Simulation summary

Crystal, Symmetry, Method, R2SCAN gap with the coupling [eV], expt.
Ag2SeBr8, P-1, r2SCAN + SOC, 1.00, -
C15H14BrN2O3V, Pc, r2SCAN + SOC, 2.60, -
SnGe2Se3, P3m1, r2SCAN + SOC, 0.29, -
BiCu2Cs4As, Amm2, r2SCAN + SOC, 1.16, -
CdSrRbBr5, C2/c, r2SCAN + SOC, 3.85, -
C7H16AgN3O4, P-1, r2SCAN + SOC, 3.95, -
HgLiKS2, I-4m2, r2SCAN + SOC, 1.42, -
La2TlIO8, C2/m, r2SCAN + SOC, 2.04, -
C9H14N2O6, P2_1, r2SCAN + SOC, 4.74, -
Cs2N3Cl, P4/mbm, r2SCAN + SOC, 4.38, -
Cs3O(NO2), I4cm, r2SCAN + SOC, 0.12, -
ScSrRbCl6, P-31c, r2SCAN + SOC, 4.71, -
monoclinic AgO, -, r2SCAN + SOC, 0.16, band gap 1.1 eV (upper end of a quoted experimental range)
C8H18Si2, P2_1/c, r2SCAN + SOC, 5.38, -
NbK7As4, Pmn2_1, r2SCAN + SOC, 1.58, band gap 1.8 eV
BiPaS3, P21/m, r2SCAN + SOC, 0.00, -
PaMgSbO6, P-31c, r2SCAN + SOC, 3.11, -
C9H14Cl2OTi, P21, r2SCAN + SOC, 2.71, -
NbPa3Tl4O12, Im-3m, r2SCAN + SOC, 2.28, -
H2Te2S4, P1, r2SCAN + SOC, 1.39, -
C13H14Cl2N2Zn, P21/m, r2SCAN + SOC, 3.96, -
LiK2PS4, Fddd, r2SCAN + SOC, 2.88, -
Mo2FeSe4, P-1, r2SCAN + SOC, 0.33, -
Rb3Y(AsO4)2, P-3m1, r2SCAN + SOC, 4.67, -